Computed values

Formula & Symmetry & Case & Method & Remark & Result & experiment \\
\hline
tetragonal CaSr2PN & P4/mmm & - & DFT-r2SCAN & - & Pugh's ratio B/G 1.23; compressional wave velocity 5.80 km s⁻¹; shear wave velocity 3.62 km s⁻¹; Debye-averaged speed of sound 3.99 km s⁻¹; T_Debye 411 K; theoretical minimum κL 0.87 W/m-K & - \\
Mg3HgS4 & P-43m & Al on Mg's site & r2SCAN with HSE06 band edges & - & (+1/0) donor level above the valence band 2.93 eV; (+1/0) donor level below the conduction band 0.04 eV & - \\
junitoite (CaZn2Si2O7·H2O) & - & - & DFT-r2SCAN & signs depend on the cell's orientation & linear electrooptic coefficient r13 (ionic term) -0.49 pm/V; linear electrooptic coefficient r42 (ionic term) 0.23 pm/V; linear electrooptic coefficient r33 (ionic term) -0.23 pm/V; linear electrooptic coefficient r23 (ionic term) -0.20 pm/V; linear electrooptic coefficient r51 (ionic term) 0.26 pm/V & - \\
ZrTiF6 & R-3m & - & r2SCAN+U & - & total magnetic moment per atom 0.00 μB/atom & - \\
trigonal YCa2Se3 & P-3m1 & - & r2SCAN+rVV10 & - & ε′(633 nm) 0.98; ε″(633 nm) 0.93 & - \\
Sr6CdSn(BO3)6 & R-3 & - & DFT-r2SCAN & - & constant-volume specific heat (Cv, 298 K) 0.491 kJ/(kg K) & - \\
Co2FeSi & Fm-3m & - & r2SCAN+rVV10 & - & formation energy from the elements -0.43 eV/atom & formation enthalpy = -0.398 eV/atom (powder, 298 K, high-temperature direct synthesis calorimetry) \\
tetragonal In3AgP2Se2 & P-4m2 & - & DFT-r2SCAN & - & formation energy from the elements -0.45 eV/atom & - \\